First-principles data

[r2SCAN + spin-orbit coupling] CaBi₂S₄ [R3̄m, no. 166]: valence-band spin splitting = 0.00 meV, VB spin-splitting coefficient α = 0.00 eV Å, spin splitting Δ_CB = 0.00 meV, conduction band spin splitting parameter α_c = 0.00 eV Å
[r2SCAN and r2SCAN+rVV10] GeAsP [C2, no. 5]: largest component of the Pockels tensor = 2.22 pm/V, maximum n³r = 60.7 pm/V, max. EO figure of merit n³r/ε_r (ε_r parallel to the field) = 5.99 pm/V
[AM05] spinel FeV₂O₄: magnetization M = 0.01 μ_B/atom [expt.: saturation moment per atom 0.279 μB (spinel, 4.2 K)]
[r2SCAN + spin-orbit coupling] CaCd2Sb2 [P-3m1] (remark: The undoped crystal's own electrons and holes change the coefficient by 10 μV/K or more up to 10¹⁸ per cm³ at 600 K and up to 10¹⁹ at 900 K, and the second set's often at heavier doping and lower temperature too. Those values, of which some even have their sign reversed, hang on the gap, and on giving electrons and holes the same relaxation time. r2SCAN usually makes a gap too narrow. HSE06 gives these bands a gap of 0.56 eV): undoped thermopower S at 300 K with relaxation time inversely proportional to the DOS = 194 uV/K, undoped thermopower S at 600 K with relaxation time inversely proportional to the DOS = 61 uV/K, undoped thermopower S at 900 K with relaxation time inversely proportional to the DOS = 28 uV/K
[DFT-r2SCAN] Eu₃Al₂Ge₄ [C2/m, no. 12]: occupation n_5d per Eu atom = 1.6, normalized first moment of the occupied Eu 5d projected density of states about E_F = -3.19 eV, occupation n_4f per Eu atom = 6.9, normalized first moment of the occupied Eu 4f projected density of states about E_F = -0.36 eV, occupation n_3p per Al atom = 1.9, normalized first moment of the occupied Al 3p projected density of states about E_F = -4.34 eV
[DFT-r2SCAN] Ti₂FeIr₉ [P4/mmm, no. 123], 193Ir Mössbauer spectrum: average isomer shift relative to Ir metal = 0.61 mm/s
[DFT-HSE06] Sr₄O₃F₂ [R3̄m, no. 166]: computed E_g^dir = 5.50 eV, computed electronic band gap E_g with SOC included = 5.37 eV
[DFT-r2SCAN] magnetite (Fe3O4) [Fd-3m], +3% uniaxial strain along [001], other dimensions held: lowest zone-center optical phonon frequency (negative if imaginary) = 130.0 cm-1
[r2SCAN+rVV10] Cs3Hg2Cl7 [I4/mmm]: CBM effective mass = 0.45 m_0
[DFT (LDA)] AgTlInAlF₆ [F4̄3m, no. 216]: maximum phonon frequency at Γ (simulation cell) = 602.3 cm-1
[r2SCAN+rVV10] Sn₃O₂F₂ [Pnma, no. 62]: average atomic basin volume of tin from Bader analysis = 25.6 Å3, average atomic basin volume of oxygen from Bader analysis = 13.2 Å3, average atomic basin volume of fluorine from Bader analysis = 17.8 Å3
[r2SCAN with HSE06 band edges] laurionite-type Pb(OH)I, F_O center, in equilibrium with the phases into which the crystal would decompose: formation energy E_f of the defect with charge +3 for a Fermi level at the top of the valence band = 0.27 eV, formation energy E_f of the defect with charge +1 for a Fermi level at the top of the valence band = -0.18 eV, formation energy E_f of the defect with charge -1 for a Fermi level at the top of the valence band = 4.51 eV
[DFT-HSE06] Na₂SnTeO₆ [P2₁/c, no. 14]: magnetization M = 0.00 μ_B/atom
[DFT-r2SCAN] NiAs-type PtSn [P6₃/mmc, no. 194]: density of states at the Fermi level = 0.34 per eV per atom
[r2SCAN+rVV10] C5H9NO6S [P-1]: elastic modulus c45 = -2.5 GPa, elastic modulus c46 = 1.7 GPa, elastic modulus c56 = -2.8 GPa
[DFT-r2SCAN] K₃Cr₁₁S₁₈ [C2/m, no. 12]: average atomic basin volume of potassium from Bader analysis = 21.2 Å3, average atomic basin volume of chromium from Bader analysis = 9.6 Å3, average atomic basin volume of sulfur from Bader analysis = 24.2 Å3
[DFT-r2SCAN] Ta₁₁Ru [Immm, no. 71]: Im ε_inter at ħω = 0.5 eV = 89, Im ε_inter at ħω = 0.75 eV = 41, Im ε_inter at ħω = 1 eV = 23, Im ε_inter at ħω = 1.25 eV = 19, Im ε_inter at ħω = 1.5 eV = 20, Im ε_inter at ħω = 2 eV = 17
[DFT-r2SCAN] NbPt₂Zn [P4/mmm, no. 123]: ΔH_f = -0.71 eV/atom
[DFT-r2SCAN] Ba₅PtAu₂O [Cmc2₁, no. 36]: elastic modulus c11 = 47.6 GPa, elastic modulus c12 = 19.1 GPa, elastic modulus c13 = 22.0 GPa, elastic modulus c22 = 33.4 GPa, elastic modulus c23 = 15.2 GPa, elastic modulus c33 = 26.5 GPa
[HSE06 + spin-orbit coupling] Ba₂CaSnSe₄ [P2/m, no. 10], conduction electrons: thermopower S with 1e+18 carriers/cm³ at 600 K = -603 uV/K, thermopower S with 1e+19 carriers/cm³ at 600 K = -406 uV/K, thermopower S with 1e+20 carriers/cm³ at 600 K = -218 uV/K, thermopower S with 1e+21 carriers/cm³ at 600 K = -76 uV/K
[HSEsol] RbLiCu2Br4 [I222]: bulk modulus B_0 = 11 GPa
[DFT-r2SCAN] LiCu₃MnTe₄ [P4̄3m, no. 215]: Mn-projected spin moment magnitude from a calculation with spin-orbit coupling = 3.88 Bohr magnetons, net μ_spin (SOC) = 3.32 μB per formula unit
[DFT-HSE06] Ag6Pd [R-3]: ΔH_f = -0.06 eV/atom
[r2SCAN+U] CsTiW₂O₈ [C2/m, no. 12]: density of states effective mass for electrons = 2.0 m_0, N_C (300 K) = 6.8e+19 per cm³, E(next same-spin CB) − E(lowest CB) = 0.26 eV, m_h* = 24 m_0, m_h* (DOS) = 12 m_0, effective valence band density of states (300 K) = 1.1e+21 per cm³
[r2SCAN+D3] α-As2Te3 [C2/m]: bulk modulus B_0 = 26 GPa [expt.: bulk modulus 24 GPa (powder, high-pressure X-ray diffraction)]
[r2SCAN+rVV10] CsNO₃(100) surface [Pmmn, no. 59]: surface energy γ = 0.21 J m⁻²
[DFT-r2SCAN] Y3Co2Ag [P4/mmm]: largest spin magnetic moment in an atom-centered sphere = 1.45 Bohr magnetons
[r2SCAN+rVV10 with HSE06 band edges] Ba₄In₂Te₂Se₅ [P4/mbm, no. 127], Te_Se center, site 8k at 0.34 0.84 0.2 (remark: further charges may be stable): (1+/0) CTL above the VBM = 0.30 eV, (1+/0) CTL below the CBM = 2.36 eV
[DFT-r2SCAN] Nb₅MnRu₁₀B₄ [P4/m, no. 83]: occupation n_4d per Nb atom = 4.0, normalized first moment of the occupied Nb 4d projected density of states about E_F = -2.99 eV, occupation n_3d per Mn atom = 5.5, normalized first moment of the occupied Mn 3d projected density of states about E_F = -2.73 eV, occupation n_4d per Ru atom = 7.2, normalized first moment of the occupied Ru 4d projected density of states about E_F = -3.14 eV
[DFT-r2SCAN] CuCrZrS₄ [Cm, no. 8]: mean net atomic charge of Cu from Bader analysis = 0.59 e, mean net atomic charge of Cr from Bader analysis = 1.38 e, mean net atomic charge of Zr from Bader analysis = 2.19 e, mean net atomic charge of S from Bader analysis = -1.04 e
[DFT-r2SCAN] La₂AuGe₃ [Fmmm, no. 69]: unscreened free-electron (Drude) plasma energy = 2.79 eV, minimum unscreened plasma energy over polarizations = 2.31 eV, lowest bulk plasmon energy = 13.34 eV, solar absorptivity of the opaque material = 48 %, luminous transmittance T_lum for a 10 nm thin film = 29 %, bandwidth of hyperbolic dispersion = 0.00 eV
[DFT-r2SCAN] CaAg₂Al₂ [I4/mmm, no. 139]: real dielectric function ε_1(633 nm) = -11, imaginary permittivity ε″ at 633 nm = 15